Computed values

[DFT-HSE06] calcium thorium phosphide (CaThP2) (R-3m), wavelength: 248: HSE06 refractive index at 248 nm = 2.43, birefringence Δn (λ = 248 nm, HSE06 bands) = 0.223
[MACE-MPA-0 (machine-learned potential)] intermetallic ZrRh2 (Fd-3m): lowest optical phonon frequency at Γ (imaginary shown as negative) = -57.70 cm-1
[DFT-r2SCAN] RhEu2SbO7 (Imma): magnetisation μ0M = 1.00 T, spin polarization ratio at the Fermi level = 100 %
[DFT-r2SCAN] palladium zinc boride (Pd3ZnB) (Cmmm): ρ × λ (worst axis) = 19.8 ×10⁻¹⁶ Ω m²
[HSE06 + SOC] perovskite sodium magnesium hydride, electrons: 300 K Seebeck coefficient when doped to 1e+18 carriers per cubic centimeter = -403 μV/K, 300 K Seebeck coefficient when doped to 1e+19 carriers per cubic centimeter = -218 μV/K, 300 K Seebeck coefficient when doped to 1e+20 carriers per cubic centimeter = -100 μV/K, 300 K Seebeck coefficient when doped to 1e+21 carriers per cubic centimeter = -57 μV/K
[r2SCAN+rVV10] PdCoO2(0001)/AlTi4N3(0001) interface: work per unit area to separate the interface into two free surfaces = 6.43 J/m2, shortest interatomic distance across the interface = 2.34 angstrom, Φ(PdCoO2) − Φ(AlTi4N3) = -0.483 eV
[r2SCAN+rVV10] La2YAs3 (P-3m1): PDOS(EF) of lanthanum 5d orbitals per eV per atom of La = 0.039, PDOS(EF) of lanthanum 4f orbitals per eV per atom of La = 0.013, PDOS(EF) of yttrium 4d orbitals per eV per atom of Y = 0.032, PDOS(EF) of arsenic 4s orbitals per eV per atom of As = 0.00, PDOS(EF) of arsenic 4p orbitals per eV per atom of As = 0.049
[DFT-r2SCAN] Rb7Au5H2 (Immm): dNN(Au–H) = 1.64 angstrom, dNN(Rb–H) = 2.81 angstrom, dNN(Rb–Au) = 3.49 angstrom
[DFT-r2SCAN] CsCl-type iron rhodium: direction-averaged CLTE at 300 K (full QHA with r2SCAN) = 9.4 ×10⁻⁶ K⁻¹, fraction of the positive contribution to thermal expansion canceled by modes with negative Grüneisen parameters at 300 K (r2SCAN) = 0.00 % [experiment: linear thermal expansion coefficient 9.5 10⁻⁶/K (295 K, measured value quoted from Ibarra and Algarabel)]
[r2SCAN+U] CaCrO5P (C2/c), for T = 300 K: phonon thermal conductivity (κph) = 3.9 W/(m·K), κL (isotopically pure) = 3.9 W/(m·K), phonon thermal conductivity for a grain size of 100 nm = 3.1 W/(m·K), phononic thermal diffusivity = 1.6 mm²/s, heat capacity at constant volume (Cv) = 2.50 MJ/(m³ K), Cv-weighted anharmonic phonon linewidth as % of frequency = 3.2
[r2SCAN + SOC] intermetallic TiTaCrRu (P4mm): spin magnetization μ₀M = 0.16 T
[DFT-r2SCAN] intermetallic Mg12AuIn3 (P4/mmm): perceptual lightness L* = 93, color coordinate a* = 2, b* (CIELAB color) = 2, chroma in the CIE L*a*b* colour space = 2
[r2SCAN+rVV10] intermetallic LaAuBi2 (I4/mmm): spectral reflectance R(λ) at 450 nm = 60 %, spectral reflectance R(λ) at 550 nm = 61 %, spectral reflectance R(λ) at 633 nm = 61 %, spectral reflectance R(λ) at 650 nm = 60 %
[DFT-r2SCAN] MgSi5C5 (P3m1): shear elastic modulus = 171 GPa, Young's modulus = 397 GPa
[DFT-r2SCAN] lanthanum zirconium nitride (La4ZrN5) (I4): unscreened intraband plasma energy = 2.80 eV, minimum unscreened plasma energy over polarizations = 2.59 eV, lowest plasmon energy = 1.19 eV, width of the transparency window above the plasmon = 0.64 eV, total solar absorptance of an opaque surface = 71 %, visible transmittance T_vis at a film thickness of 10 nm = 69 %
[LAK] intermetallic Co5Mo3 (P4/mmm) (remark: not the ground state; doubtful: it includes the strain energy of another functional's geometry): ΔEf = 0.24 eV per atom